Computed values

a learned potential, harmonic, at constant volume, on a structure that the potential relaxed and DFT didn't predicts that monoclinic iron(III) vanadate (FeVO4) (C2/m) has a constant-volume heat capacity C_V at 298 K (MLIP, harmonic approximation) of 110.4 J/(mol K).
PET-MAD, harmonic, at constant volume, on a structure that the potential relaxed and DFT didn't gives monoclinic GaSi3N5 (Pm) a constant-volume heat capacity C_V at 298 K (MLIP, harmonic approximation) of 128.7 J/(mol K).
PET-MAD, harmonic, at constant volume, on a structure that the potential relaxed and DFT didn't predicts that tetragonal Zn3InN3 (P-4m2) has a constant-volume heat capacity C_V at 298 K (MLIP, harmonic approximation) of 142.1 J/(mol K).
PET-MAD, harmonic, at constant volume, on a structure that the potential relaxed and DFT didn't gives tetragonal MoSiO5 (P4/n) a constant-volume heat capacity C_V at 298 K (MLIP, harmonic approximation) of 118.3 J/(mol K).
PET-MAD, harmonic, at constant volume, on a structure that the potential relaxed and DFT didn't gives orthorhombic Zr2GeN4 (Pnma) a constant-volume heat capacity C_V at 298 K (MLIP, harmonic approximation) of 126.7 J/(mol K).
PET-OMat, harmonic, at constant volume, on a structure that the potential relaxed and DFT didn't gives orthorhombic BaNb2Co2As4 (Pmna) a constant-volume heat capacity C_V at 298 K (MLIP, harmonic approximation) of 212.4 J/(mol K).
PET-MAD, harmonic, at constant volume, on a structure that the potential relaxed and DFT didn't gives trigonal Hf2PNS (P3m1) a constant-volume heat capacity C_V at 298 K (MLIP, harmonic approximation) of 105.0 J/(mol K).
PET-MAD, harmonic, at constant volume, on a structure that the potential relaxed and DFT didn't predicts that triclinic WCu (P-1) has a constant-volume heat capacity C_V at 298 K (MLIP, harmonic approximation) of 47.4 J/(mol K).
a learned potential, harmonic, at constant volume, on a structure that the potential relaxed and DFT didn't predicts that KSbTeSe (P21/m) has a constant-volume heat capacity C_V at 298 K (MLIP, harmonic approximation) of 96.8 J/(mol K).
a learned potential, harmonic, at constant volume, without any electrons' part, on a structure that the potential relaxed and DFT didn't predicts that orthorhombic La11Ni4Zn9 (Cmmm) has a constant-volume heat capacity C_V at 298 K (MLIP, harmonic approximation) of 586 J/(mol K).
a learned potential, harmonic, at constant volume, without any electrons' part, on a structure that the potential relaxed and DFT didn't predicts that KCuZrSe3 (Cmcm) has a constant-volume heat capacity C_V at 298 K (MLIP, harmonic approximation) of 143.4 J/(mol K).
a learned potential, harmonic, at constant volume, without any electrons' part, on a structure that the potential relaxed and DFT didn't predicts that tetragonal MnCoGa (I4mm) has a constant-volume heat capacity C_V at 298 K (MLIP, harmonic approximation) of 69.9 J/(mol K).
PET-OMat, harmonic, at constant volume, on a structure that the potential relaxed and DFT didn't gives tetragonal HfMn2C2 (P-42_1m) a constant-volume heat capacity C_V at 298 K (MLIP, harmonic approximation) of 96.5 J/(mol K).
PET-OMat, harmonic, at constant volume, on a structure that the potential relaxed and DFT didn't predicts that rhombohedral Sr2Gd2O5 (R-3m) has a constant-volume heat capacity C_V at 298 K (MLIP, harmonic approximation) of 196.2 J/(mol K).
PET-MAD, harmonic, at constant volume, on a structure that the potential relaxed and DFT didn't gives orthorhombic Ag2AlSn3Ge3 (Pmma) a constant-volume heat capacity C_V at 298 K (MLIP, harmonic approximation) of 214.2 J/(mol K).
PET-MAD, harmonic, at constant volume, on a structure that the potential relaxed and DFT didn't predicts that Ga2HfO5 (P2/m) has a constant-volume heat capacity C_V at 298 K (MLIP, harmonic approximation) of 149.6 J/(mol K).
a learned potential, harmonic, at constant volume, without any electrons' part, on a structure that the potential relaxed and DFT didn't gives rhombohedral ordered Sr0.5Ca0.5PbO3 (R3) a constant-volume heat capacity C_V at 298 K (MLIP, harmonic approximation) of 102.0 J/(mol K).
PET-MAD, harmonic, at constant volume, on a structure that the potential relaxed and DFT didn't gives orthorhombic Cu3Ga2P4 (Amm2) a constant-volume heat capacity C_V at 298 K (MLIP, harmonic approximation) of 201.6 J/(mol K).
PET-MAD, harmonic, at constant volume, on a structure that the potential relaxed and DFT didn't predicts that monoclinic hafnium dioxide (HfO2) (P2_1/m) has a constant-volume heat capacity C_V at 298 K (MLIP, harmonic approximation) of 55.8 J/(mol K). In the lab, HfO2 (phase not stated) shows a heat capacity of 60.3 J/(mol K) (298 K).
PET-MAD, harmonic, at constant volume, on a structure that the potential relaxed and DFT didn't gives monoclinic SnTaO4 (C2/c) a constant-volume heat capacity C_V at 298 K (MLIP, harmonic approximation) of 115.8 J/(mol K).
PET-OMat, harmonic, at constant volume, on a structure that the potential relaxed and DFT didn't predicts that orthorhombic ZnMn2SiS5 (Cmm2) has a constant-volume heat capacity C_V at 298 K (MLIP, harmonic approximation) of 198.9 J/(mol K).
a learned potential, harmonic, at constant volume, on a structure that the potential relaxed and DFT didn't gives tetragonal Sc2Mo3GeB2 (I-42m) (element: Ge) a constant-volume heat capacity C_V at 298 K (MLIP, harmonic approximation) of 164.8 J/(mol K).
a learned potential, harmonic, at constant volume, on a structure that the potential relaxed and DFT didn't gives orthorhombic ScIrGe (Pnma) (element: Ge) a constant-volume heat capacity C_V at 298 K (MLIP, harmonic approximation) of 69.3 J/(mol K).
a learned potential, harmonic, at constant volume, on a structure that the potential relaxed and DFT didn't predicts that orthorhombic Sc2W3GeSi3 (Pnma) (element: Ge) has a constant-volume heat capacity C_V at 298 K (MLIP, harmonic approximation) of 198.0 J/(mol K).
a learned potential, harmonic, at constant volume, on a structure that the potential relaxed and DFT didn't predicts that cubic caesium perchlorate (CsClO4) (F-43m) has a constant-volume heat capacity C_V at 298 K (MLIP, harmonic approximation) of 102.0 J/(mol K). Experiment gives CsClO4 (Pnma) a heat capacity of 108.3 J/(mol K) (298.15 K, evaluated compilation).
a learned potential, harmonic, at constant volume, without any electrons' part, on a structure that the potential relaxed and DFT didn't gives orthorhombic iron(III) titanate (Fe2TiO5) (Cmcm) a constant-volume heat capacity C_V at 298 K (MLIP, harmonic approximation) of 149.6 J/(mol K). When it is measured, the heat capacity is 164.3 J/(mol K) (pseudobrookite, 298 K).
a learned potential, harmonic, at constant volume, on a structure that the potential relaxed and DFT didn't gives tetragonal Sc2TiRe2GeB2 (I4cm) (element: Ge) a constant-volume heat capacity C_V at 298 K (MLIP, harmonic approximation) of 167.2 J/(mol K).
PET-MAD, harmonic, at constant volume, on a structure that the potential relaxed and DFT didn't gives orthorhombic RaAg2Au4 (Pnnm) a constant-volume heat capacity C_V at 298 K (MLIP, harmonic approximation) of 172.2 J/(mol K).
a learned potential, harmonic, at constant volume, without any electrons' part, on a structure that the potential relaxed and DFT didn't predicts that CdI2-type silicon(IV) sulfide (SiS2) has a constant-volume heat capacity C_V at 298 K (MLIP, harmonic approximation) of 61.2 J/(mol K). When SiS2 (Ibam) is measured, the heat capacity is 77.5 J/(mol K) (298 K).
PET-MAD, harmonic, at constant volume, on a structure that the potential relaxed and DFT didn't predicts that triclinic ZnSnSiO5 (P-1) has a constant-volume heat capacity C_V at 298 K (MLIP, harmonic approximation) of 139.2 J/(mol K).
a learned potential, harmonic, at constant volume, without any electrons' part, on a structure that the potential relaxed and DFT didn't gives cubic LiBiSe2 (Fd-3m) (element: Li) a constant-volume heat capacity C_V at 298 K (MLIP, harmonic approximation) of 96.4 J/(mol K).
PET-MAD, harmonic, at constant volume, on a structure that the potential relaxed and DFT didn't gives LaGa3O6 (C2/c) a constant-volume heat capacity C_V at 298 K (MLIP, harmonic approximation) of 192 J/(mol K).